Computed values

orthorhombic CsGeB3O7 (Pna21); r2SCAN shifted to the HSE06 gap; direct absorption edge (α = 1 μm⁻¹): 7.31 eV; computed offset of the absorption onset above the band gap: 0.60 eV; direct absorption edge (α = 10 μm⁻¹): 7.98 eV; direct contribution to the absorption coefficient at 589 nm: 0.00 per μm; theoretical maximum power conversion efficiency of a 0.5 μm thick solar cell from direct absorption: 0.0 %
K3Ba2UTe6 (C2/m); hybrid DFT (HSE06); computed E_gap: 1.38 eV
tetragonal Ga2Co3(105) slab (P4/mmm); DFT (r2SCAN); electron work function: 4.71 eV
Ni4Pt4Cu5 (I4/m); DFT (r2SCAN); Vzz(Ni): -2.86 ×10²¹ V/m²; η of the EFG at Ni: 0.07; Ni quadrupolar coupling constant CQ (absolute value): 11.2 MHz; highest ν_NQR(Ni): 5.61 MHz
Rh2O3(II)-type Fe2O3 (Pbcn), at 600 K; r2SCAN+U; lattice thermal conductivity along the a axis: 4.3 W/m-K; LTC along the b-axis: 4.8 W/m-K; lattice thermal conductivity along the c axis: 4.4 W/m-K
orthorhombic Zn2PtBa (Cmcm); DFT (r2SCAN); Zn quadrupolar coupling constant CQ (absolute value): 19.5 MHz; highest ν_NQR(Zn): 5.82 MHz
InBiO2 (R-3m), (10-10) surface, 8.7 Å film; DFT (r2SCAN); electronic density of states near the Fermi level (within about 0.2 eV): 0.185 states/eV per atom
cubic CuSbSn (F-43m); DFT-LDA; longitudinal sound speed in the polycrystalline material: 3.645 km/s; polycrystalline transverse sound velocity: 1.420 km/s; Debye temperature from elastic constants: 171.5 K
rhombohedral MnPdO2 (R-3m), using the PdCoO2 cell parameters; PET-OMat-S (machine-learned potential); frequency of the lowest Γ-point optical mode (negative values denote imaginary frequencies): -185.5 1/cm
monoclinic Zr6TeS17 (Pm); r2SCAN+rVV10; bulk modulus B: 40 GPa
monoclinic VCs2TeSe2 (C2/m); r2SCAN+rVV10; me*: 3.70 m₀
C18H20Cu2I2N2O4S2 (P-1); r2SCAN with spin–orbit coupling; r²SCAN bandgap including SOC: 0.24 eV
monoclinic PdGeTeS2 (C2/m); r2SCAN+rVV10; 46 component of the elastic stiffness tensor in Voigt notation: 1.1 GPa
monoclinic C10H4O2S2 (P21/c); r2SCAN+rVV10; effective electron mass in the a direction: 1.7 m₀; me*[010]: 1.9 m₀; out-of-plane (⊥ ab) electron effective mass m*: 18 m₀
monoclinic AgZrO5P (C2/c); DFT (r2SCAN); 11 component of the elastic stiffness tensor in Voigt notation: 101 GPa; 12 component of the elastic stiffness tensor in Voigt notation: 80.0 GPa; 13 component of the elastic stiffness tensor in Voigt notation: 46.5 GPa; 22 component of the elastic stiffness tensor in Voigt notation: 258 GPa; 23 component of the elastic stiffness tensor in Voigt notation: 98.2 GPa; 33 component of the elastic stiffness tensor in Voigt notation: 165 GPa
film of tetragonal Ti5Se4 (100) on cubic RuSi (110); r2SCAN+rVV10 (remark: this method failed a lab check: work of separation); ideal work of separation: 1.50 J/m^2
Sn2TeSe (R3m), 119Sn Mössbauer spectrum; r2SCAN+rVV10; mean isomer shift δ with respect to CaSnO3 or SnO2: 3.43 mm/s
tetragonal ZrOTe (P4/nmm), F_O defect; hybrid DFT (HSE06) (remark: further charges may be stable); (+1/0) charge transition level above the VBM: 1.25 eV; donor ionization energy (+1/0): 0.04 eV
CaNiRhGe2 (I-4m2); DFT (r2SCAN); Vzz(Ca): -1.05 ×10²¹ V/m²; η of the EFG at Ca: 0.00; Ca quadrupolar coupling constant CQ (absolute value): 1.04 MHz; highest ν_NQR(Ca): 0.223 MHz; Vzz(Ni): -1.10 ×10²¹ V/m²; η of the EFG at Ni: 0.00
orthorhombic MnLuLiO3 (Cmcm); r2SCAN+U; formation energy from the elements: -2.49 eV/atom
tetragonal AlZn2CuS4 (I-42m); DFT (r2SCAN); phonon contribution to the Helmholtz free energy (T = 50 K): 43 meV/atom; phonon contribution to the Helmholtz free energy (T = 100 K): 40 meV/atom; phonon contribution to the Helmholtz free energy (T = 200 K): 25 meV/atom; phonon contribution to the Helmholtz free energy (T = 298 K): 1 meV/atom; phonon contribution to the Helmholtz free energy (T = 600 K): -114 meV/atom; phonon contribution to the Helmholtz free energy (T = 1000 K): -325 meV/atom
orthorhombic CuSrO2(100) slab, 8.9 Å thin film; hybrid DFT (HSE06); computed E_gap: 0.00 eV; vs experimental value: bulk CuSrO2 (Cmcm): band gap 1.42 eV (single crystal, 300 K, polarized absorption)
orthorhombic RhGeTe (Pbca), F_Te defect; r2SCAN with HSE06 band edges (remark: further charges may be stable); (+1/0) charge transition level above the VBM: 0.65 eV; donor ionization energy (+1/0): 0.01 eV
Ag6MnBr12 (R-3); r2SCAN+U+rVV10; formation energy from the elements: -0.45 eV/atom